{"compound": "orthorhombic Br6GdTl", "space_group": "No. 22", "method": "r2SCAN+rVV10", "largest atomic moment [μB]": 6.97, "magnetisation [T]": 0.00, "lead of parallel spins over the best other order [meV per magnetic atom]": -1}
{"compound": "rhombohedral CoF6Gd", "space_group": "No. 148", "method": "r2SCAN", "formation energy [eV per atom]": -3.21}
{"compound": "TiAl3-type Ga3Ta", "method": "r2SCAN", "density of states within about 0.2 eV of the Fermi level [states/eV per atom]": 0.155, "mean Fermi velocity [10⁵ m/s]": 3.859}
{"compound": "cubic trilithium antimonide", "space_group": "No. 225", "system": "-0.8% biaxial strain parallel to (001)", "observed": "unstrained Li3Sb (Fm-3m): volume 17.64 Å³/atom (diffraction)", "method": "LDA", "volume [Å³ per atom]": 16.3}
{"compound": "TiTaC", "space_group": "R3m", "method": "PBE", "remark": "doubtful: it includes the strain energy of another functional's geometry", "formation energy [eV per atom]": -0.61}
{"compound": "monoclinic AlGaN4Zn3", "space_group": "No. 9", "method": "PBE+D3(BJ)", "formation energy [eV per atom]": -0.38}
{"compound": "trigonal C2HfSi", "space_group": "No. 156", "system": "-1.6% uniaxial strain parallel to [1-100]", "method": "PBEsol on HSE06 bands + SOC", "remark": "doubtful", "electron mobility at 300 K (mean over directions) [cm²/(V s)]": 556.2, "electron mobility at 300 K (along the stress) [cm²/(V s)]": 773.9, "electron mobility at 300 K (across the stress, on average) [cm²/(V s)]": 447.3}
{"compound": "cubic gallium monophosphide", "system": "under 0.5 GPa", "observed": "GaP (F-43m) at ambient pressure: volume 20.24 Å³/atom (diffraction)", "method": "MS2", "volume [Å³ per atom]": 20.6}
{"compound": "orthorhombic AuCuTb2Zn2", "space_group": "No. 26", "method": "PBE", "density [g/cm³]": 9.81, "energy above competing phases [meV/atom]": 13, "states at Fermi level [per eV per atom]": 0.63}
{"compound": "tetragonal Na2S4SnZn", "space_group": "No. 121", "method": "r2SCAN+rVV10, Reuss's bound at 300 K", "Reuss bulk modulus at 300 K by r2SCAN with dispersion forces [GPa]": 31}
{"compound": "monoclinic vanadia", "space_group": "No. 9", "observed": "V2O5 (orthorhombic Pmmn): optical gap 2.11 eV (powder, 300 K, UV-vis diffuse reflectance)", "method": "HSE06", "calculated band gap [eV]": 4.34}
{"compound": "rhombohedral CdCl3Li", "space_group": "No. 166", "method": "vdW-DF3-opt2", "formation energy [eV per atom]": -1.42}
{"compound": "orthorhombic GeSi2Sn", "space_group": "No. 42", "system": "-0.5% uniaxial strain parallel to [010]", "method": "r2SCAN", "volume [Å³ per atom]": 25.3}
{"compound": "CuAu-ordered copper indium disulfide", "space_group": "No. 115", "method": "PBE", "magnetic moment [μB per atom]": 0.00}
{"compound": "white tin (elemental tin)", "system": "-2.4% biaxial strain parallel to (001)", "observed": "unstrained Sn (I41/amd): band gap 0 eV (a metal, no gap)", "method": "LDA", "calculated band gap [eV]": 0.00}
{"compound": "elpasolite F6GaNaRb2", "method": "r2SCAN, of the electrons alone, at long wavelengths", "refractive index": 1.450, "birefringence": 0.000}
{"compound": "tetragonal Pb5S4Te(110) surface", "space_group": "No. 87", "system": "film 20.1 angstroms in thickness", "method": "PBEsol", "calculated smallest direct gap [eV]": 0.557}
{"compound": "orthorhombic GeSe4Sr2", "space_group": "No. 40", "observed": "band gap 2.0 eV (optical)", "method": "HSE06", "calculated band gap [eV]": 2.75}
{"compound": "rhombohedral AlGaN2", "space_group": "No. 166", "system": "under biaxial strain of +2% in the (11-20) plane, other dimensions fixed", "method": "PET-OMat-S (machine-learned potential)", "energy relative to the unstrained cell [meV/atom]": 12.31, "mean in-plane stress, positive in tension [GPa]": 10.57}
{"compound": "orthorhombic BaCu3O4", "space_group": "No. 65", "method": "r2SCAN", "calculated least direct gap [eV]": 1.05}
{"compound": "MnFeNbO6", "space_group": "R3", "method": "r2SCANh", "volume [Å³ per atom]": 11.2}
{"compound": "tetragonal InN3Sc2", "space_group": "No. 139", "system": "+0.75% biaxial strain parallel to (001)", "method": "LDA", "remark": "doubtful", "electron effective mass [electron masses]": 0.29}
{"compound": "rhombohedral AlInN2", "space_group": "No. 160", "system": "-1% biaxial strain parallel to (0001)", "method": "PBEsol", "bulk modulus [GPa]": 172}
{"compound": "orthorhombic InN4Y3", "space_group": "No. 65", "method": "HSE06", "calculated band gap [eV]": 1.93}